Simulation summary

AgGaP2S6 (space group C2) / r²SCAN+rVV10 and r²SCAN (remark: signs depend on the cell's orientation) / piezoelectric stress coefficient (e14) -0.02 C/m² / piezoelectric stress coefficient (e16) -0.08 C/m² / piezoelectric stress coefficient (e21) -0.09 C/m² / piezoelectric stress coefficient (e22) 0.07 C/m² / piezoelectric stress coefficient (e23) 0.02 C/m² / piezoelectric stress coefficient (e25) 0.01 C/m²
(NH₄)₂C₆O₈N₆ (space group C2/m) / r²SCAN+rVV10 / nearest neighbours (H–N) 1.02 Å / nearest neighbours (O–N) 1.23 Å / nearest neighbours (C–N) 1.34 Å / nearest neighbours (C–C) 1.43 Å
VNiP (space group Pnma) / r2SCAN / nearest neighbours (Ni–P) 2.23 Å / nearest neighbours (V–P) 2.44 Å
Bi₂Mg₄O₉ (space group P3̄c1), Gd-for-Bi substitution / r²SCAN with HSE06 band edges (remark: further charges may be stable) / unpaired electrons outside 4f shells (charge 0) 2 / unpaired electrons outside 4f shells (charge -1) 1 / unpaired electrons outside 4f shells (charge -2) 0.00
C₂₆H₂₂Bi₂Br₆S₄ (space group P1̄) / r²SCAN+SOC / valence spin splitting 0.00 meV / valence spin splitting coefficient α 0.00 eV Å / conduction spin splitting 0.00 meV / conduction spin splitting coefficient α 0.00 eV Å
glassy Ti–Zr–La–O (23.2 at.% Ti, 8.4 at.% Zr, 2 at.% La and 66.3 at.% O) / r2SCAN (remark: a learned potential made the glass) / static dielectric constant 27.657
In8Ge3 (space group C2/m), +1.2% biaxial strain in the (001) plane / PBEsol / mean in-plane stress, positive in tension 1.024 GPa
Ag₃Au₂In (space group Pmmm) / G0W0 from r²SCAN / lifetime of electrons at 2 eV by G0W0 15.6 fs / inelastic mean free path of electrons at 2 eV by G0W0 17.0 nm / inelastic mean free path of electrons at 5 eV by G0W0 3.7 nm / lifetime of holes at 2 eV by G0W0 15.2 fs / inelastic mean free path of holes at 2 eV by G0W0 15.7 nm
SrCu₂Sn (space group R3̄m) / MACE-MPA-0 (machine-learned potential) (remark: without LO-TO splitting) / top optical phonon 189 cm-1
ordered Ba₁.₅Ca₀.₅CoO₄ (space group P3̄m1) / r²SCAN+U / bulk modulus 80 GPa
TlBeGaBr₄ (space group P2₁/m) / r²SCAN+rVV10 / mean Bader basin volume (Tl) 31.7 Å³ / mean Bader basin volume (Be) 2.1 Å³ / mean Bader basin volume (Ga) 23.8 Å³ / mean Bader basin volume (Br) 35.3 Å³
Lu2Pd2Pb (space group P4/mbm) / r2SCAN / states at the Fermi level 0.52 per eV per atom
Ag₃Cu₃Ga₂ (space group Pmmm) / WC (remark: doubtful: it includes the strain energy of another functional's geometry) / energy of formation -0.01 eV/atom
La₃RhAl (space group C2/m) / r2SCAN / plasma frequency 2.43 eV / rms Fermi velocity 2.95 ×10⁵ m/s / resistivity times mean free path 26.4 ×10⁻¹⁶ Ω m² / lowest plasma frequency 2.20 eV / highest plasma frequency 2.78 eV / resistivity times mean free path along best axis 21.0 ×10⁻¹⁶ Ω m²
Ti₃MoIr (space group Cmcm) / r2SCAN / field gradient Vzz (Mo) -1.39 ×10²¹ V/m² / field gradient's asymmetry (Mo) 0.26 / quadrupole coupling size (Mo) 0.740 MHz / highest NQR line (Mo) 0.219 MHz
IrGe (space group P6₃/mmc) / PET-OMAD-S (machine-learned potential) / elastic constant C44 118.0 GPa / Poisson's ratio (Hill average) 0.372 / longitudinal speed of sound in a polycrystal 4.449 km/s / transverse speed of sound in a polycrystal 2.010 km/s / elastic Debye temperature 268.0 K; vs lab value: IrGe (Pnma): Debye temperature = 160 K (polycrystal, calorimetric, T^3 term of normal-state low-temperature heat capacity)
CsPbSn (space group P4/nmm) / r2SCAN / calculated band gap 0.00 eV
Cu(111) [Fm3̄m]/GeF₂(101) [P2₁2₁2₁] stack / r²SCAN+rVV10 (remark: this method failed a lab check: work of separation) / work of separation 0.666 J/m²
selenium(IV) chloride (space group C2/c) / LAK / energy of formation -0.49 eV/atom; vs lab value: formation enthalpy = -183.3 kJ/mol (298 K)
Sc₆MoO₁₂ (space group R3̄) / r2SCAN / shear modulus 79.9 GPa / Young's modulus 209 GPa / Poisson ratio 0.31 / density 4.32 g/cm³ / hydrostatic bulk modulus 179 GPa / universal anisotropy index 0.68
Y4As2TeSe (space group P2/m) / r²SCAN+rVV10 / elastic constant (C44) 66.0 GPa / elastic constant (C55) 65.9 GPa / elastic constant (C66) 52.3 GPa / elastic constant (C15) -23.4 GPa / elastic constant (C25) 23.1 GPa / elastic constant (C35) 0.9 GPa
Li₂FeScO₄ (space group Imma) / r²SCAN+U / hole mass (along a) 0.61 m_e / hole mass (along b) 19 m_e
ordered Cd₀.₆Hg₀.₄S (space group I4̄m2) / HSE03+SOC / calculated smallest direct gap 1.168 eV
AuCu₄Ag (space group F4̄3m) / PBEsol / lowest optical phonon at the zone centre (negative if imaginary) 68.32 cm⁻¹